Crystal  Symmetry  Case  Theory  Remark  Result  measured
ThCr2Si2-type BaRu2As2  -  -  DFT-r2SCAN  -  density of electronic states g(E) within roughly 0.2 eV on either side of the Fermi level 0.343 states/eV per atom  -
NbOSe  P63mc, no. 186  -  DFT (LDA)  -  calculated band-gap energy 0.00 eV  -
Cu3TaS4  I-42m, no. 121  -  DFT-PBEsol  -  heat of formation -0.55 eV per atom  -
MnTaF8  C2, no. 5  -  r²SCAN+U+rVV10  -  calculated density 5.02 g/cm³; energy above the lowest-energy combination of other phases 75 meV/atom  -
AgMnF5  P-1, no. 2  -  r²SCAN+U+rVV10  -  mean atomic volume 13.2 Å3/atom  -
LaPtB  I41md  -  DFT-r2SCAN  -  mean atomic volume 18.8 Å3/atom  -
V3Sb2  C2/m, no. 12  -  DFT-r2SCAN  -  calculated density 7.03 g/cm³; energy above the lowest-energy combination of other phases 36 meV/atom; cohesive energy of the solid 4.06 eV per atom; density of states at the Fermi energy 0.48 per eV per atom  V3Sb2 (Fe3Sn2 type, R-3m): density = 7.27 g/cm³ (X-ray density, X-ray diffraction)
Rh3Bi2S2  C2/m, no. 12  -  r²SCAN, from the Fermi surface  -  average plasma frequency ω_p 2.48 eV  -
Sr2CaSnS4  P2/m, no. 10  -  r²SCAN+rVV10  -  heat of formation -1.94 eV per atom  -
La5ThIn2  P4/mmm, no. 123  -  PBEsol with the coupling to phonons  -  γ 66.72 mJ/(mol K²)  -
hexagonal Li3P  P63/mmc  -1% biaxial strain in the (0001) plane  DFT-PBEsol  without LO-TO splitting  highest Γ-point phonon frequency 501 cm⁻¹  -
CuGaO2  Pna21, no. 33  -  DFT-HSE06  -  calculated lowest direct bandgap 1.75 eV  band gap = 1.47 eV (powder, diffuse reflectance absorption edge)
ThFe5  P6/mmm  -  r²SCAN, from the Fermi surface  -  average plasma frequency ω_p 4.08 eV  -
B2 MgAu  -  uniaxial strain ε = -2.4% along [001]  vdW-DF-cx  -  in-plane ρλ product 8.710 10⁻¹⁶ Ω m²; out-of-plane (c-axis) ρλ product 8.665 10⁻¹⁶ Ω m²; energy difference ΔE with respect to the unstrained lattice -0.486 meV/atom; uniaxial tensile stress (negative in compression) -0.625 GPa  -
GeH2Br2  C2/c, no. 15  -  DFT-HSE06  -  calculated lowest direct bandgap 5.21 eV  -
CsBiO2  C2/c, no. 15  -  DFT-r2SCAN  -  electron density-of-states effective mass 1.751 m0; effective electron mass m_n* in the direction of lowest mass 0.748 m0; m*_e along the heaviest axis 1.207 m0; energy of the next band above the CBM at the same k-point, relative to the CBM 0.76 eV; DOS effective mass m_d* for holes 4.503 m0; lowest hole effective mass in any crystal direction 1.331 m0  -
Ni3Pd3Sn2P  P-62m, no. 189  -  the learned potential PET-OMATPES, at its own relaxed structure and not DFT's  -  MLIP-relaxed volume 14.57 Å3/atom; E_f (MLIP energies, MLIP-relaxed geometries) -0.400 eV per atom; machine-learned force field energy above the hull of competing phases at MLFF-optimised geometries 75 meV/atom  -
Li5Fe3Si2O10  P-1, no. 2  -  r²SCAN+U  -  calculated density 4.19 g/cm³  -
Al2PAs  P-4m2, no. 115  -  DFT-PBE  -  calculated band-gap energy 1.26 eV  -
Zn4SeS3  P-43m  -  HSE06@PBE  -  calculated band-gap energy 3.03 eV  -
ScCo2B2  I4/mmm  -  DFT-r2SCAN  -  calculated density 6.07 g/cm³; energy above the lowest-energy combination of other phases -14 meV/atom; cohesive energy of the solid 5.73 eV per atom; density of states at the Fermi energy 0.36 per eV per atom  -
LiRhSn4  I4/mcm, no. 140  -  DFT-r2SCAN  -  calculated density 7.73 g/cm³; energy above the lowest-energy combination of other phases -9 meV/atom; cohesive energy of the solid 3.67 eV per atom; density of states at the Fermi energy 0.21 per eV per atom  -
Sr2OBr2  Ibam, no. 72  -  r²SCAN+rVV10  -  mean atomic volume 26.9 Å3/atom  -
B1 BaS  -  under 6 GPa pressure  PBEsol+D3(BJ)  -  mean atomic volume 28.1 Å3/atom  BaS (Fm-3m) at ambient pressure: volume = 32.58 Å³/atom (diffraction)